{"compound": "Rb4TlCl5", "space_group": "No. 87", "method": "r2SCAN+rVV10", "modulus of rigidity [GPa]": 8.3, "Young's modulus E [GPa]": 21.9, "Poisson coefficient": 0.32, "density [g/cm3]": 3.49, "inverse volume compressibility [GPa]": 19.8, "elastic anisotropy (universal index)": 4.6}
{"compound": "Eu5SiO4Cl6", "space_group": "No. 15", "method": "r²SCAN", "modulus of rigidity [GPa]": 21.2, "Young's modulus E [GPa]": 54.7, "Poisson coefficient": 0.29, "density [g/cm3]": 5.27, "inverse volume compressibility [GPa]": 42.4, "elastic anisotropy (universal index)": 0.50}
{"compound": "CuO", "space_group": "P42/mmc", "method": "r²SCAN", "modulus of rigidity [GPa]": 29.5, "Young's modulus E [GPa]": 84, "lab value": "CuO (C2/c): shear modulus = 47 GPa (polycrystal, measured elastic data extrapolated to full density), Young's modulus = 125 GPa (polycrystal, measured elastic data extrapolated to full density)"}
{"compound": "Sn4BiSb5", "space_group": "No. 139", "method": "r2SCAN+rVV10", "modulus of rigidity [GPa]": 31.2, "Young's modulus E [GPa]": 79.8, "Poisson coefficient": 0.28, "density [g/cm3]": 7.38, "inverse volume compressibility [GPa]": 60.0, "elastic anisotropy (universal index)": 1.8}
{"compound": "BeV2O6", "space_group": "No. 2", "method": "r2SCAN+U", "modulus of rigidity [GPa]": 20, "Young's modulus E [GPa]": 48}
{"compound": "K2S", "space_group": "P63/mmc", "method": "r2SCAN+rVV10", "modulus of rigidity [GPa]": 11.1, "Young's modulus E [GPa]": 28.9, "Poisson coefficient": 0.30, "density [g/cm3]": 2.21, "inverse volume compressibility [GPa]": 22.2, "elastic anisotropy (universal index)": 1.3, "lab value": "K2S (C1 (antifluorite), Fm-3m): density = 1.805 g/cm³"}
{"compound": "GeNb2Te4", "space_group": "No. 14", "method": "r2SCAN+rVV10", "modulus of rigidity [GPa]": 26.1, "Young's modulus E [GPa]": 64.0, "Poisson coefficient": 0.23, "density [g/cm3]": 6.90, "inverse volume compressibility [GPa]": 29.6, "elastic anisotropy (universal index)": 5.2}
{"compound": "Mn3Ga2O8", "space_group": "No. 12", "method": "r²SCAN", "modulus of rigidity [GPa]": 64, "Young's modulus E [GPa]": 165}